## RbClO4 (cubic H0_5, F-43m, 24 atoms per cell, high-temperature phase, stable above 279 C)
Measured results
unit-cell volume: 456 Å³

## Hf3Nb2Ga3 (P63/mcm, 16 atoms per cell, diffraction)
Measured results
unit-cell volume: 293 Å³

## CePdIn (Fe2P type, P-62m, Z = 3)
Measured results
unit-cell volume: 209 Å³

## Co3S4 (linnaeite, spinel type, Fd-3m, Z = 8)
Measured results
unit-cell volume: 833 Å³

## LaZn (Pm-3m, Z = 1, diffraction)
Measured results
unit-cell volume: 53 Å³

## ScPo (anti-NiAs type, P63/mmc, Z = 2, 298 K)
Measured results
unit-cell volume: 106 Å³

## RbBrO3 (G0_7 type, R3m, hexagonal axes, 15 atoms per cell)
Measured results
unit-cell volume: 270 Å³

## SrAl12O19 (magnetoplumbite, P63/mmc, Z = 2)
Measured results
unit-cell volume: 589 Å³

## Sn2Ru (I4/mcm, 12 atoms per cell, diffraction)
Measured results
unit-cell volume: 232 Å³

## HoGe2Pd2 (I4/mmm, 10 atoms per cell, diffraction)
Measured results
unit-cell volume: 178 Å³

## TiSnPt (F-43m, Z = 4, diffraction)
Measured results
unit-cell volume: 234 Å³

## YbBi2BrO4 (P4/mmm, 8 atoms per cell, powder X-ray diffraction)
Measured results
unit-cell volume: 135 Å³

## Hf (α, A3, P63/mmc, 2 atoms per cell)
Measured results
unit-cell volume: 45 Å³

## SmGa4Co (Cmcm, 24 atoms per cell, 293 K, diffraction)
Measured results
unit-cell volume: 416 Å³

## K4ZnBi2 (C2221, Z = 4, 293 K, diffraction)
Measured results
unit-cell volume: 1140 Å³

## ZnPH7C5NClO4 (P21/c, Z = 4, 298 K, diffraction)
Measured results
unit-cell volume: 900 Å³